First-principles data

tetragonal U4Os7Si6 (I4/mmm); r²SCAN (remark: the magnetic order is undecided); magnetic moment per atom 0.5 μ_B/atom
CePt (Pm-3m); GGA-PBEsol; magnetic moment per atom 0.4 μ_B/atom
tetragonal Ag2FeCuBi2O8 (P-4); GGA-PBEsol; magnetic moment per atom 0.2 μ_B/atom
FeCoAs (P-62m); r²SCAN; magnetic moment per atom 0.0 μ_B/atom
tetragonal Na2Ag4PbBr4Cl4 (I4/mmm); r²SCAN+rVV10; magnetic moment per atom 0.0 μ_B/atom
Na2MgUSe4 (P2/m); r²SCAN+rVV10; magnetic moment per atom 0.2 μ_B/atom
C15 HfFe2 (Fd-3m); HSE06; magnetic moment per atom 1.3 μ_B/atom [expt.: saturation moment per atom 1.12 μB (4.2 K, saturation magnetization)]
trigonal Sr3Mn2PuO9 (P-3m1); r²SCAN+U; magnetic moment per atom 0.0 μ_B/atom